Simulation summary

With hybrid DFT (HSE06), we obtain for Cs$_4$NaMn$_3$Br$_{12}$ (#229) a sizes of the largest moments within atomic spheres (Mn) of 4.39 μB. With perturbation theory (r2SCAN), we obtain for Pb$_2$PoTe (#227) (temperature: 300, bands: hse06, carriers: holes, doping: 19) an electronic permittivity, as AMSET was given it of 28.4. Calculations on ordered Mg$_{0.2}$Cd$_{0.4}$Zn$_{0.4}$S (#160) with PET-MAD-S 1.6 (machine-learned potential) yield a lowest optical phonon at the zone centre (negative if imaginary) of 32.38 cm⁻¹, a mean lattice thermal conductivity at 300 K of 7.677 W/(m K), a lattice thermal conductivity across the c axis at 300 K of 9.056 W/(m K) and a mean lattice thermal conductivity at 300 K with a single isotope of each element of 7.957 W/(m K). Calculations on Ta5Mo3 (C2/m) with DFT (r2SCAN) yield a formation energy of -0.16 eV/atom. With DFT (r2SCAN), we obtain for TiMo3As4 (Pm) a nearest neighbours (Mo–As) of 2.51 Å and a nearest neighbours (Ti–As) of 2.51 Å. With DFT (r2SCAN), we obtain for Y2Ir3GaSi4 (P-4m2) a field gradient Vzz (Y) of 4.68 ×10²¹ V/m², a field gradient's asymmetry (Y) of 0.33, a field gradient Vzz (Ga) of -4.38 ×10²¹ V/m², a field gradient's asymmetry (Ga) of 0.00, a quadrupole coupling size (Ga) of 18.1 MHz and a highest NQR line (Ga) of 9.05 MHz. Calculations on ordered Cs$_{0.5}$Li$_{0.5}$ZnP (#164) with DFT (PBEsol) yield an elastic constant C13 of 23.59 GPa, an elastic constant C33 of 60.01 GPa, an elastic constant C44 of 24.49 GPa, a Poisson's ratio (Hill average) of 0.253, a longitudinal speed of sound in a polycrystal of 4.368 km/s and a transverse speed of sound in a polycrystal of 2.511 km/s. Calculations on Tl$_8$Bi (#139) with DFT (r2SCAN) yield a resistivity times mean free path along worst axis of 17.3 ×10⁻¹⁶ Ω m². With hybrid DFT (HSE06), we obtain for Er$_\text{Hg}$ in Ag$_2$HgGeS$_4$ (#121) (remark: 4f levels left out) a transition level above valence band (+1/0) of 1.22 eV and a transition level below conduction band (+1/0) of 0.01 eV. Calculations on RbRhTe$_2$ (#166) (carriers: electrons) with PBEsol, with the gap widened to HSE06's yield an electronic permittivity with the gap widened to HSE06's of 13.2 and a static permittivity with the gap widened to HSE06's of 15.4. Calculations on TaPtAs (#62) with DFT (PBEsol) yield a density of 15.11 g/cm³, an energy above competing phases of 371 meV/atom and a states at Fermi level of 0.35 per eV per atom. Calculations on YAgTeS (#166) with r2SCAN+rVV10 yield a nearest neighbours (Y–S) of 2.69 Å and a nearest neighbours (Ag–Te) of 2.83 Å. With DFT (r2SCAN), we obtain for Hf$_2$Ni$_6$Pt (#12) an absorption of a small sphere in water (400 to 700 nm) of 13 μm²/μm³ and an absorption of a small sphere in water (700 to 1350 nm) of 4.3 μm²/μm³. Calculations on HoMoO4Br (P-1) with DFT (r2SCAN) yield a static dielectric constant of 10.1. Calculations on Hf3Zr3IrSb2 (P-62m) with DFT (r2SCAN) yield a colour CIELAB (L*) of 78, a colour CIELAB (a*) of -1, a colour CIELAB (b*) of 4 and a colour CIELAB (C*) of 5. With DFT (r2SCAN), we obtain for Mn$_2$Pd$_9$Te (#123) an electrons per atom (filled shells, Te 5p) of 3.8 and a band centre from the Fermi level (filled shells, Te 5p) of -5.39 eV. Calculations on InAl$_2$BN$_4$ (#111) with DFT (r2SCAN) yield a lattice constant a of 4.381 Å, a lattice constant c of 4.273 Å, a density of 4.771 g/cm³, a mean distance to the nearest neighbour of 1.778 Å, a shortest distance from Al to its first shell of neighbours of 1.912 Å and a longest distance from Al to its first shell of neighbours of 1.912 Å. With HSE06+D3(BJ), we obtain for TiNBr (R-3m) (-1% uniaxial strain along [11-20]) a lowest optical phonon at the zone centre (negative if imaginary) of 88.42 cm⁻¹. Calculations on Ag vacancy in K2Ag4S3 (C2/m) (site 4i at 0.49 0 0.62, in the growth that favours it most) with r2SCAN with HSE06 band edges yield a formation energy with Fermi level at valence band top (charge 0) of 0.37 eV and a formation energy with Fermi level at valence band top (charge -1) of 0.40 eV. Calculations on HfRhIn (Cmcm) with DFT (r2SCAN) yield a permittivity at 633 nm (ε1) of -0.26 and a permittivity at 633 nm (ε2) of 21. With RPA@r2SCAN, we obtain for CuTeBiSe (#160) a formation energy of -0.08 eV/atom. Calculations on ordered Mg$_{0.75}$Zn$_{0.25}$O (#166) with DFT (r2SCAN) yield a mean electron effective mass of 0.38 m_e. With DFT (r2SCAN), we obtain for V$_4$Rh$_5$ (#139) a states at the Fermi level of 0.84 per eV per atom. Calculations on Sr2Ni3RhGe4 (P-4m2) with DFT (r2SCAN) yield a states at the Fermi level of 0.49 per eV per atom. Calculations on YCuS$_2$(001)/Bi$_2$Te$_3$(0001) with r2SCAN+rVV10 yield a work of separation of 0.26 J/m², a shortest distance across of 2.66 Å and an interface dipole of 0.39 eV. Measurements on K3Gd(PO4)2 (P21/m) find a saturation moment per atom of 0.4807 μB (powder, in a saturating field, 1.8 K, saturation of M(H) up to 7 T). With DFT (r2SCAN), we obtain for K3Gd(PO4)2 (P21/m) a magnetisation of 0.41 T. With hybrid DFT (HSE06), we obtain for Ti$_6$Mo$_2$CuNi$_3$ (#107) a density of states within about 0.4 eV of the Fermi level of 0.752 states/eV per atom. With MS-PBEl, we obtain for Ca$_2$In$_3$ (#43) a density of states within about 0.2 eV of the Fermi level of 0.433 states/eV per atom. In experiments on AgCuS (stromeyerite, Cmcm), the density is 6.26 g/cm³. With DFT (r2SCAN), we obtain for AgCuS (Pnma) an energy above hull of 17 meV/atom, a cohesive energy of 3.42 eV/atom and a density of 6.33 g/cm³. Calculations on cubic BAs (#216) (at 600 K) with DFT (r2SCAN) yield a cubic forces at classical thermal displacements percent of harmonic of 15, a four phonon percent of heat carrying phonons scattering of 43 and a tunnelling percent of conductivity of 0.00. With DFT (r2SCAN), we obtain for Ag14AuTe (Amm2) an electrons per atom (filled shells, Ag 4d) of 9.9, a band centre from the Fermi level (filled shells, Ag 4d) of -4.75 eV, an electrons per atom (filled shells, Au 5d) of 9.7, a band centre from the Fermi level (filled shells, Au 5d) of -4.54 eV, an electrons per atom (filled shells, Te 5s) of 1.9 and a band centre from the Fermi level (filled shells, Te 5s) of -12.14 eV. With r2SCAN+rVV10, we obtain for CsZrPS5 (P-1) a volume of 27.6 Å³/atom.